DFT results

Q: What does PBEsol+DMFT give for Ru3WO8 [Immm]?
A: The electronic heat capacity coefficient γ is 22.99 mJ/(mol K²).

Q: What does PBEsol+DMFT give for Zr2NbSb [#123]?
A: The electronic heat capacity coefficient γ is 6.296 mJ/(mol K²).

Q: What does r2SCAN meta-GGA give for SrZnSbF [#129]?
A: The vibrational entropy (50 K) is 21.2 J/(mol K), the vibrational entropy (100 K) is 58.4 J/(mol K), the vibrational entropy (200 K) is 114.8 J/(mol K), the vibrational entropy (298 K) is 152.0 J/(mol K), the vibrational entropy (600 K) is 220.0 J/(mol K) and the vibrational entropy (1000 K) is 270.8 J/(mol K).

Q: What does r2SCAN+rVV10 give for Tl8HgO4 [#12]?
A: The energy above hull is 58 meV/atom, the cohesive energy is 2.95 eV/atom, the states at Fermi level is 0.007 per eV per atom, the unenhanced Sommerfeld coefficient is 0.23 mJ/(mol K²), the density is 9.24 g/cm³ and the formation energy with spin-orbit coupling is -0.495 eV/atom.

Task: estimate the r2SCAN meta-GGA result for Sc3Cu4Sn2Si2 [#71].
Answer: energy above hull 60 meV/atom, cohesive energy 4.47 eV/atom, states at Fermi level 0.19 per eV per atom, unenhanced Sommerfeld coefficient 5.0 mJ/(mol K²), density 6.14 g/cm³ and formation energy with spin-orbit coupling -0.515 eV/atom

Q: What does PBEsol+DMFT give for Nb3Fe [#225]?
A: The electronic heat capacity coefficient γ is 8.396 mJ/(mol K²).

Task: estimate the r2SCAN+U result for Cs2V4O9 [P42/m].
Answer: isochoric heat capacity (50 K) 75 J/(mol K), isochoric heat capacity (100 K) 141 J/(mol K), isochoric heat capacity (200 K) 231 J/(mol K), isochoric heat capacity (298 K) 282 J/(mol K), isochoric heat capacity (600 K) 342 J/(mol K) and isochoric heat capacity (1000 K) 362 J/(mol K)

Q: What does r2SCAN meta-GGA give for Sc8PtSn2 [#12]?
A: The energy above hull is 108 meV/atom, the cohesive energy is 4.59 eV/atom, the states at Fermi level is 0.66 per eV per atom, the unenhanced Sommerfeld coefficient is 17.3 mJ/(mol K²), the density is 5.18 g/cm³ and the formation energy with spin-orbit coupling is -0.549 eV/atom.

Task: estimate the r2SCAN, harmonic, at constant volume result for ScRu3Be2Al6 [#191].
Answer: harmonic heat capacity at 298 K by r2SCAN 253 J/(mol K)

Q: What does r2SCAN meta-GGA give for CePd2Al8 [#12]?
A: The energy above hull is 0.0 meV/atom, the cohesive energy is 4.30 eV/atom, the states at Fermi level is 0.21 per eV per atom, the unenhanced Sommerfeld coefficient is 5.5 mJ/(mol K²) and the density is 4.86 g/cm³.

Q: What does r2SCAN meta-GGA give for Hf5MnCo6 [#71]?
A: The energy above hull is 3 meV/atom, the cohesive energy is 5.67 eV/atom, the states at Fermi level is 0.33 per eV per atom, the unenhanced Sommerfeld coefficient is 9.4 mJ/(mol K²), the density is 11.78 g/cm³ and the formation energy with spin-orbit coupling is -0.394 eV/atom.

Q: What does PBEsol+DMFT give for MoFeIrPb [#160] (same cell size and shape as MoFeIrGe)?
A: The electronic heat capacity coefficient γ is 68.68 mJ/(mol K²).

Task: estimate the PET-MAD, harmonic, at constant volume, on a structure that the potential relaxed and DFT didn't result for Hf3BN5 [Pbam].
Answer: harmonic heat capacity at 298 K by a learned potential 153.9 J/(mol K)

Task: estimate the r2SCAN meta-GGA result for V3AlC [#63].
Answer: energy above hull 68 meV/atom, cohesive energy 5.48 eV/atom, states at Fermi level 0.43 per eV per atom, unenhanced Sommerfeld coefficient 5.10 mJ/(mol K²) and density 5.23 g/cm³

Task: estimate the PET-OMAD-S (machine-learned potential) result for B2AsSb [R3m].
Answer: entropy at 298.15 K 76.56 J/(mol K)

In experiments on ZnAl2Se4 (I-4), the volume is 23.58 Å³/atom (diffraction), the density is 4.37 g/cm³ (chalcopyrite type) and the bulk modulus is 43.7 GPa (defect chalcopyrite, second-order Birch-Murnaghan fit, high-pressure X-ray diffraction).
Q: What does r2SCAN meta-GGA give for ZnAl2Se4 [I-4]?
A: The volume at 300 K is 24.40 Å³/atom, the density at 300 K is 4.23 g/cm³, the static bulk modulus is 45 GPa, the bulk modulus at 0 K is 44 GPa, the bulk modulus at 300 K is 43 GPa and the heat capacity at constant pressure at 300 K is 160.3 J/(mol K).

Q: What does r2SCAN meta-GGA give for CaFe2O4-type BaLa2O4?
A: The isochoric heat capacity (50 K) is 41.3 J/(mol K), the isochoric heat capacity (100 K) is 89.6 J/(mol K), the isochoric heat capacity (200 K) is 137.9 J/(mol K), the isochoric heat capacity (298 K) is 155.4 J/(mol K), the isochoric heat capacity (600 K) is 169.4 J/(mol K) and the isochoric heat capacity (1000 K) is 172.9 J/(mol K).

Task: estimate the PBEsol+DMFT result for the (110) surface of VCrFe2 [F-43m] (6.0 Å film).
Answer: electronic heat capacity coefficient γ 64.32 mJ/(mol K²)

Task: estimate the PBEsol+DMFT result for Y2IrPd3 [#166].
Answer: electronic heat capacity coefficient γ 10.248 mJ/(mol K²)

Task: estimate the PBEsol+DMFT result for ZrW2Mo3N6 [P312].
Answer: electronic heat capacity coefficient γ 13.63 mJ/(mol K²)

Task: estimate the r2SCAN meta-GGA result for NiMnVS4 [#74].
Answer: energy above hull 0.0 meV/atom, cohesive energy 4.41 eV/atom, states at Fermi level 0.27 per eV per atom, unenhanced Sommerfeld coefficient 4.41 mJ/(mol K²) and density 4.14 g/cm³

Q: What does r2SCAN meta-GGA give for Y2Sn3 [#83]?
A: The energy above hull is 54 meV/atom, the cohesive energy is 4.28 eV/atom, the states at Fermi level is 0.39 per eV per atom, the unenhanced Sommerfeld coefficient is 4.65 mJ/(mol K²), the density is 6.68 g/cm³ and the formation energy with spin-orbit coupling is -0.672 eV/atom.

Task: estimate the r2SCAN meta-GGA result for Mg3HfZr [P63mc].
Answer: energy above hull 107 meV/atom, cohesive energy 3.34 eV/atom, states at Fermi level 0.66 per eV per atom, unenhanced Sommerfeld coefficient 7.75 mJ/(mol K²), density 5.14 g/cm³ and formation energy with spin-orbit coupling 0.095 eV/atom

Task: estimate the r2SCAN meta-GGA result for Sc2MnRh3 [#164].
Answer: energy above hull 0.0 meV/atom, cohesive energy 5.51 eV/atom, states at Fermi level 0.26 per eV per atom, unenhanced Sommerfeld coefficient 3.66 mJ/(mol K²) and density 8.03 g/cm³

Q: What does ab initio molecular dynamics (r2SCAN, at a learned potential's melting point) give for TiNbB4 [#191] (temperature: melting, phases: both)?
A: The heat of fusion by ab initio dynamics is 466.8 kJ/mol, the change of volume on melting by ab initio dynamics is 17.9 %, the density of the melt at the calculated melting point, by ab initio dynamics is 4.45 g/cm³, the mean diffusion coefficient of the melt's atoms at the calculated melting point, by ab initio dynamics is 8.3 10⁻⁵ cm²/s, the density of states at the Fermi level of the melt at the calculated melting point, by ab initio dynamics is 0.45 per eV and atom and the volume of the crystal at the calculated melting point, by ab initio dynamics is 9.71 Å³ per atom.

Q: What does r2SCAN meta-GGA give for CuAl2Si2O7F2 [#62]?
A: The isochoric heat capacity (50 K) is 15 J/(mol K), the isochoric heat capacity (100 K) is 64 J/(mol K), the isochoric heat capacity (200 K) is 162 J/(mol K), the isochoric heat capacity (298 K) is 225 J/(mol K), the isochoric heat capacity (600 K) is 305 J/(mol K) and the isochoric heat capacity (1000 K) is 332 J/(mol K).

Task: estimate the r2SCAN meta-GGA result for Ba2MgNbO6 [#225].
Answer: energy above hull 81 meV/atom, cohesive energy 5.87 eV/atom, states at Fermi level 0.46 per eV per atom, unenhanced Sommerfeld coefficient 10.7 mJ/(mol K²) and density 5.88 g/cm³

Task: estimate the r2SCAN meta-GGA result for Ca3Si2As4 [#15].
Answer: vibrational entropy (50 K) 25.2 J/(mol K), vibrational entropy (100 K) 90.0 J/(mol K), vibrational entropy (200 K) 202.5 J/(mol K), vibrational entropy (298 K) 280.8 J/(mol K), vibrational entropy (600 K) 431.1 J/(mol K) and vibrational entropy (1000 K) 543.6 J/(mol K)

Task: estimate the r2SCAN meta-GGA result for CoCrN2 [R3m].
Answer: energy above hull 125 meV/atom, cohesive energy 4.76 eV/atom, states at Fermi level 0.44 per eV per atom, unenhanced Sommerfeld coefficient 4.16 mJ/(mol K²) and density 5.61 g/cm³

Task: estimate the r2SCAN meta-GGA result for TiTe [#109].
Answer: energy above hull 114 meV/atom, cohesive energy 4.18 eV/atom, states at Fermi level 0.16 per eV per atom, unenhanced Sommerfeld coefficient 0.74 mJ/(mol K²), density 6.87 g/cm³ and formation energy with spin-orbit coupling -0.698 eV/atom

Q: What does PBEsol+DMFT give for MoS2 [#136]?
A: The electronic heat capacity coefficient γ is 5.157 mJ/(mol K²).

Q: What does r2SCAN meta-GGA give for Ca2Rh [#225]?
A: The vibrational entropy (50 K) is 18.6 J/(mol K), the vibrational entropy (100 K) is 49.8 J/(mol K), the vibrational entropy (200 K) is 94.2 J/(mol K), the vibrational entropy (298 K) is 122.7 J/(mol K), the vibrational entropy (600 K) is 174.0 J/(mol K) and the vibrational entropy (1000 K) is 212.1 J/(mol K).